cubic Mg4SSe3 (Pm-3m), external pressure of 9 GPa by PET-OMAD-S (machine-learned potential) -> lattice thermal conductivity at room temperature, averaged over x, y and z 19.19 W/m·K, mean phonon thermal conductivity κ_ph at room temperature, excluding phonon-isotope scattering 20.11 W/m·K
Ga2BN2P (Imm2), +1% uniaxial strain along [001] by PET-MAD-S 1.6 (machine-learned potential) -> lattice thermal conductivity at room temperature, averaged over x, y and z 74.29 W/m·K, mean phonon thermal conductivity κ_ph at room temperature, excluding phonon-isotope scattering 80.02 W/m·K
tetragonal BAl2PAs2 (I-4m2) by PET-MAD-S 1.6 (machine-learned potential) (remark: doubtful) -> lattice thermal conductivity at room temperature, averaged over x, y and z 66.56 W/m·K, lattice thermal conductivity perpendicular to the c axis at room temperature 75.48 W/m·K, mean phonon thermal conductivity κ_ph at room temperature, excluding phonon-isotope scattering 67.49 W/m·K
cubic Mg3HgTe4 (P-43m) by PET-OMAD-S (machine-learned potential) -> lattice thermal conductivity at room temperature, averaged over x, y and z 1.433 W/m·K, mean phonon thermal conductivity κ_ph at room temperature, excluding phonon-isotope scattering 1.450 W/m·K
alpha-Sn (Fd-3m) by DFT-PBEsol -> lattice thermal conductivity at room temperature, averaged over x, y and z 18.16 W/m·K, mean phonon thermal conductivity κ_ph at room temperature, excluding phonon-isotope scattering 19.01 W/m·K [experimental value: Sn (tetragonal, I41/amd): thermal conductivity 0.64 W/(cm K) (298 K)]
tetragonal Cd3ZnS4 (P-4m2) by PET-MAD-S 1.6 (machine-learned potential) -> lattice thermal conductivity at room temperature, averaged over x, y and z 8.139 W/m·K, lattice thermal conductivity perpendicular to the c axis at room temperature 8.620 W/m·K, c-axis lattice thermal conductivity at room temperature 7.177 W/m·K, mean phonon thermal conductivity κ_ph at room temperature, excluding phonon-isotope scattering 8.442 W/m·K
diamond-cubic Ge (Fd-3m) by DFT (r2SCAN) -> lattice thermal conductivity at room temperature, averaged over x, y and z 61.52 W/m·K, mean phonon thermal conductivity κ_ph at room temperature, excluding phonon-isotope scattering 69.78 W/m·K [experimental value: thermal conductivity 0.59 W/(cm K) (diamond, 298 K)]
orthorhombic Mg2ZnO3 (Cmcm) by PET-OMat-S (machine-learned potential) -> lattice thermal conductivity at room temperature, averaged over x, y and z 19.01 W/m·K, mean phonon thermal conductivity κ_ph at room temperature, excluding phonon-isotope scattering 19.48 W/m·K
tetragonal Cu6TaVS8 (P-4m2) by PET-OMat-S (machine-learned potential) -> lattice thermal conductivity at room temperature, averaged over x, y and z 4.334 W/m·K, lattice thermal conductivity perpendicular to the c axis at room temperature 4.026 W/m·K, c-axis lattice thermal conductivity at room temperature 4.951 W/m·K, mean phonon thermal conductivity κ_ph at room temperature, excluding phonon-isotope scattering 4.361 W/m·K
rhombohedral MgCdZn2S4 (R3m) by DFT (r2SCAN) (remark: doubtful) -> lattice thermal conductivity at room temperature, averaged over x, y and z 8.647 W/m·K, c-axis lattice thermal conductivity at room temperature 4.896 W/m·K, mean phonon thermal conductivity κ_ph at room temperature, excluding phonon-isotope scattering 9.011 W/m·K
B3 AlSb, under biaxial strain of +2.4% in the (110) plane by PET-OMat-S (machine-learned potential) -> lattice thermal conductivity at room temperature, averaged over x, y and z 39.47 W/m·K, mean phonon thermal conductivity κ_ph at room temperature, excluding phonon-isotope scattering 41.49 W/m·K [experimental value: unstrained AlSb (F-43m): thermal conductivity 57 W/(m K) (300 K, handbook value)]
rhombohedral InGa7As8 (R3m) by PET-OMat-S+D3(BJ) (machine-learned potential) -> lattice thermal conductivity at room temperature, averaged over x, y and z 15.05 W/m·K, lattice thermal conductivity perpendicular to the c axis at room temperature 17.17 W/m·K, c-axis lattice thermal conductivity at room temperature 10.81 W/m·K, mean phonon thermal conductivity κ_ph at room temperature, excluding phonon-isotope scattering 15.21 W/m·K